Simulation summary

* hcp Zn: MACE-MPA-0 (machine-learned potential) atomic volume 15.2 Å³ per atom [lab value: volume = 15.21 Å³/atom (diffraction)]
* tetragonal CsCo4P3 in P4mm: r2SCAN atomic volume 16.4 Å³ per atom
* Sc2SnC MAX phase: r2SCAN atomic volume 18.2 Å³ per atom
* orthorhombic RbAuTe in Pmma: r2SCAN atomic volume 39.4 Å³ per atom [lab value: volume = 36.20 Å³/atom (diffraction)]
* rhombohedral MgGeN2 in R3m: PET-MAD-S 1.6 (machine-learned potential) atomic volume 11.9 Å³ per atom
* Cu2O in Pn-3m: PET-OMat-S+D3(BJ) (machine-learned potential) atomic volume 12.7 Å³ per atom [lab value: volume = 12.97 Å³/atom (diffraction)]
* LaPd2Ge2 in I4/mmm: r2SCAN atomic volume 19.5 Å³ per atom
* tetragonal TiSi2C3 in I-4m2, +0.5% (001) biaxial strain: PET-OMAD-S (machine-learned potential) atomic volume 11.3 Å³ per atom
* tetragonal SiRuGe in P4/nmm: PBEsol atomic volume 15.0 Å³ per atom
* B1 TiC: r2SCAN atomic volume 10.1 Å³ per atom [lab value: volume = 10.13 Å³/atom (diffraction)]
* zinc-blende InP in F-43m, +1.2% uniaxial strain along [110]: TPSS atomic volume 26.4 Å³ per atom [lab value: unstrained InP (F-43m): volume = 25.41 Å³/atom (diffraction)]
* CsGaF3 in P-3m1: r2SCAN atomic volume 23.6 Å³ per atom
* Ag2ReI6 in I4/mmm: r2SCAN+rVV10 atomic volume 40.1 Å³ per atom
* vacancy-ordered double perovskite Rb2PtCl6: r2SCAN atomic volume 27.5 Å³ per atom [lab value: volume = 26.82 Å³/atom (diffraction)]
* TiVSi2 in P4/mmm: PBEsol atomic volume 15.0 Å³ per atom
* rhombohedral Lu2NbMoC4 in R-3m: r2SCAN atomic volume 12.2 Å³ per atom
* rock-salt MgS: PET-OMAD-S (machine-learned potential) atomic volume 17.4 Å³ per atom [lab value: volume = 17.61 Å³/atom (diffraction)]
* tetragonal ordered Rb0.5Na0.5Br in P4/mmm: PBE+D4 atomic volume 36.0 Å³ per atom
* zinc-blende BP in F-43m, under an applied pressure of 20 GPa: PBE atomic volume 10.6 Å³ per atom [lab value: BP (F-43m) at ambient pressure: volume = 11.77 Å³/atom (diffraction)]
* tetragonal Nb2CN in P4/mmm: r2SCAN atomic volume 11.0 Å³ per atom
* rock-salt BaSe, +1% (001) biaxial strain: SevenNet-0+D3(BJ) (machine-learned potential) atomic volume 36.2 Å³ per atom [lab value: unstrained BaSe (Fm-3m): volume = 35.94 Å³/atom (diffraction)]
* orthorhombic Li2MnCl4 in Imma: r2SCAN+U atomic volume 20.6 Å³ per atom
* orthorhombic YSiB in Pmmm: r2SCAN atomic volume 15.2 Å³ per atom
* triclinic Ta2O5 in P-1: r2SCAN atomic volume 13.8 Å³ per atom [lab value: Ta2O5 (Pmmm): volume = 12.73 Å³/atom (diffraction)]
* hexagonal RuSi in P6_3/mmc: PBEsol atomic volume 13.9 Å³ per atom
* trigonal InAl2As3 in P3m1: r2SCAN atomic volume 24.6 Å³ per atom
* CuInSi2As4 in I-4: HSE06 atomic volume 22.3 Å³ per atom
* Cs2AgSbF6 in Fm-3m: r2SCAN atomic volume 19.9 Å³ per atom
* orthorhombic GaSbO4 in Cmmm: r2SCAN+rVV10 atomic volume 10.7 Å³ per atom
* Ni2P2O7 in P-31m: r2SCAN+U atomic volume 11.7 Å³ per atom [lab value: Ni2P2O7 (P21/c): volume = 10.42 Å³/atom (diffraction)]
* Au in Fm-3m: r2SCAN atomic volume 17.5 Å³ per atom [lab value: volume = 16.88 Å³/atom (293 K, diffraction)]
* V3Co in Pm-3n: PBEsol atomic volume 12.1 Å³ per atom